First-principles data

1. TaHf2C3 (space group P-3m1): PET-OMat-S (machine-learned potential) second-order elastic constant C$_{44}$ 203.6 GPa, isotropic Poisson ratio (VRH) 0.207, longitudinal sound speed in the polycrystalline material 6.169 km/s, transverse elastic wave velocity in the polycrystal 3.748 km/s, Debye temperature Θ$_{D}$ from the average sound velocity 538.0 K
2. antifluorite Li$_{2}$Se: DFT (PBEsol) second-order elastic constant C$_{44}$ 28.35 GPa, isotropic Poisson ratio (VRH) 0.195, longitudinal sound speed in the polycrystalline material 4.921 km/s, transverse elastic wave velocity in the polycrystal 3.028 km/s, Debye temperature Θ$_{D}$ from the average sound velocity 383.0 K
3. Heusler ScPd$_{2}$Al (space group Fm$\bar{3}$m): DFT (PBEsol) second-order elastic constant C$_{44}$ 58.05 GPa, isotropic Poisson ratio (VRH) 0.368, longitudinal sound speed in the polycrystalline material 5.178 km/s, transverse elastic wave velocity in the polycrystal 2.369 km/s, Debye temperature Θ$_{D}$ from the average sound velocity 317.5 K
4. chalcopyrite ZnSnSb$_{2}$: PET-OMAD-S (machine-learned potential) second-order elastic constant C$_{44}$ 27.33 GPa, isotropic Poisson ratio (VRH) 0.298, longitudinal sound speed in the polycrystalline material 3.520 km/s, transverse elastic wave velocity in the polycrystal 1.887 km/s, Debye temperature Θ$_{D}$ from the average sound velocity 199.8 K; vs lab value: longitudinal speed of sound = 4.03 km/s (corrected for porosity, at room temperature, by ultrasonic pulse echo, on a sintered polycrystal of 85% density), transverse speed of sound = 2.3 km/s (corrected for porosity, at room temperature, by ultrasonic pulse echo, on a sintered polycrystal of 85% density), Debye temperature = 243 K (polycrystal, from elastic constants, from pulse-echo speeds of sound extrapolated to zero porosity)